K₂Te (P-62m, no. 189) | r2SCAN+rVV10 | volume: 39.9 Å³ per atom [experimental value: K2Te (Fm-3m): volume = 46.50 Å³/atom (diffraction)]
Cu₂O₂S (I-4, no. 82) | r2SCAN+D4 | volume: 14.1 Å³ per atom
KH₂PO₄ (Fdd2, no. 43) | DFT-r2SCAN | volume: 12.1 Å³ per atom [experimental value: volume = 11.85 Å³/atom (diffraction)]
NaMnO2 (C2/c) | r2SCANh | volume: 10.4 Å³ per atom [experimental value: NaMnO2 (C2/m): volume = 10.70 Å³/atom (diffraction)]